DFT results

CsSrDyCl6 (P312) | DFT-HSE06 (remark: 4f levels left out) | computed Eg^dir: 7.02 eV
a-ZnO–SnO2–Ga2O3–In2O3 (43.4 mol% ZnO, 36.1 mol% SnO2, 17.5 mol% Ga2O3, 3 mol% In2O3) | r2SCAN+rVV10 (remark: a learned potential made the glass) | density ρ: 5.99 g/cm3
orthorhombic rubidium silver niobium sulfide Rb2AgNbS4 (Fddd), hole trapped by its own lattice distortion | r2SCAN+rVV10 | stabilisation energy of the self-trapped state: 0.05 eV | level position above the VBM: 0.39 eV | lattice distortion energy: 0.34 eV
Mg5AgAu2In2 (P4/mbm) | DFT-r2SCAN | average volume per atom: 20.9 Å3/atom
orthorhombic Ca-Cu-Al compound CaCuAl3 (Pnma) | DFT-r2SCAN | PDOS(EF) of calcium 3d orbitals per eV per atom of Ca: 0.34 | PDOS(EF) of copper 3d orbitals per eV per atom of Cu: 0.069 | PDOS(EF) of aluminum 3p orbitals per eV per atom of Al: 0.23
rhombohedral AlCdSbSe (R3m) | r2SCAN+rVV10 | shear elastic modulus: 23.4 GPa | Young's modulus of elasticity: 61.4 GPa | Poisson coefficient: 0.31 | density ρ: 4.93 g/cm3 | B: 54.8 GPa | universal anisotropy index A^U: 0.78
monoclinic Y4SiPTe2 (P2/m) | r2SCAN+rVV10 | computed band gap with SOC: 0.00 eV
orthorhombic yttrium zinc silicide Y3Zn2Si3 (Cmcm) | DFT-r2SCAN | ⟨ε2^inter⟩ (800–2500 nm): 26
tetragonal calcium nickel copper silicide CaNiCuSi2 (I-4m2) | MS2 | density of states within about 0.2 eV of the Fermi energy: 0.484 states/eV per atom
BaPt3Ga2 (P6/mmm) | DFT-r2SCAN (remark: doubtful) | density of states within about 0.2 eV of the Fermi energy: 0.260 states/eV per atom
orthorhombic tantala (Ta2O5) (Pmmn), at p = 5 GPa | BEEF-vdW | average volume per atom: 13.9 Å3/atom; vs experimental value: Ta2O5 (Pmmm) at ambient pressure: volume = 12.73 Å³/atom (diffraction)
monoclinic neodymium yttrium bromide NdYBr3 (C2/m) | DFT-HSE06 (remark: 4f levels left out) | computed Eg^dir: 1.16 eV
Ca2AgCoF8 (Cmmm) | DFT-HSE06 | computed bandgap Eg for a single spin orientation: 5.60 eV
orthorhombic yttrium scandium oxide Y3ScO6 (Cmc2_1), erbium substitutional on yttrium, 8b lattice site, (x, y, z) = (0.2, 0.39, 0.05), growth limit where this defect forms most easily | r2SCAN with HSE06 band edges | formation energy for EF in the middle of the band gap: 0.11 eV
LaSi/BP(001) contact | DFT-r2SCAN | interfacial energy: 0.36 J/m2
Nb2O5(111) with a Pd(111) overlayer | r2SCAN+rVV10 (remark: this method failed a lab check: a work of adhesion's change between two substrates) | work of interfacial separation per unit area: 1.05 J/m2 | work of adhesion Wad (at most 2γ_metal): 1.05 J/m2 | wetting angle θ: 116 °
monoclinic zinc beryllium telluride ZnBeTe2 (Cm) | DFT-r2SCAN (remark: signs depend on the cell's orientation) | SHG coefficient d11: 25.2 pm/V | SHG coefficient d32: -21.7 pm/V | SHG coefficient d13: -16.1 pm/V | SHG coefficient d33: 13.2 pm/V | SHG coefficient d31: 10.6 pm/V | SHG coefficient d12: -10.4 pm/V
cubic cadmium zinc sulfide CdZn3S4 (P-43m), lithium substitutional on zinc | DFT-HSE06 (remark: further charges may be stable) | (+1/-1) level relative to the valence band maximum: 0.18 eV | (+1/-1) level's depth below the conduction band minimum: 2.76 eV
tetragonal Zn2MnRa2As2O2 (I4/mmm) | DFT-r2SCAN | average volume per atom: 20.4 Å3/atom
tetragonal La-Au-Ga compound LaAuGa3 (I4mm) | DFT-r2SCAN | average volume of lanthanum atoms by Bader partitioning: 22.8 Å^3 | average volume of gold atoms by Bader partitioning: 25.9 Å^3 | average volume of gallium atoms by Bader partitioning: 18.0 Å^3
cubic K4GeSe4 (P-43n) | r2SCAN+rVV10 | E_form: -1.19 eV per atom
monoclinic Co2Ba2ClF7 (P2_1/m) | DFT-HSE06 | maximum absolute local magnetic moment on Co (atomic-sphere integration): 2.62 μ_B
tetragonal Mn-Fe-Ni compound MnFe3Ni12 (P4/mmm) | DFT-PBEsol | average volume per atom: 10.7 Å3/atom
tetragonal Au-Be compound Au4Be3 (I4/mmm) | DFT-r2SCAN | total DOS at the Fermi energy calculated with SOC: 0.21 per eV per atom
trigonal yttrium aluminum silicide YAl2Si2 (P-3m1) | DFT-r2SCAN | r2SCAN resistivity of a square wire of width 8 nm at 300 K: 20.4 μΩ·cm
triclinic nickel cobalt oxide Ni2Co3O8 (P-1) | r2SCAN+U | single-crystal elastic constant C24: -27.7 GPa | single-crystal elastic constant C25: -6.0 GPa | single-crystal elastic constant C26: -33.4 GPa | single-crystal elastic constant C34: -47.7 GPa | single-crystal elastic constant C35: -18.4 GPa | single-crystal elastic constant C36: -6.8 GPa
orthorhombic manganese tantalum niobium sulfide MnTa2NbS8 (Pmm2) | DFT-HSE06 | computed band-gap energy: 0.00 eV
tetragonal Nb-Pt compound NbPt (P4/mmm) | DFT-PBEsol | Debye temperature ΘD from the average sound velocity: 385.9 K
I4_1md TaAs(001) on I4_1md NbAs(001), coincidence cell 2 | r2SCAN+rVV10 | closest atomic contact across the interface: 2.76 Å
rhombohedral GaB3N3As (R3m), same cell size and shape as AlB3N3As | DFT-r2SCAN | nearest-neighbor distance averaged over all atoms: 1.611 Å | mean distance d_avg of the 3 nearest atoms from the Ga site: 1.867 Å
tetragonal Nb-Al-Sn compound Nb14AlSn (P4/mmm) | DFT-r2SCAN | E_form: -0.07 eV per atom
TiSn2O6 (P42/mnm), at 600 K | DFT-r2SCAN | 50% quantile of the κL-weighted phonon frequency distribution for a 100 nm grain size: 103 cm⁻¹ | 90% quantile of the κL-weighted phonon frequency distribution for a 100 nm grain size: 275 cm⁻¹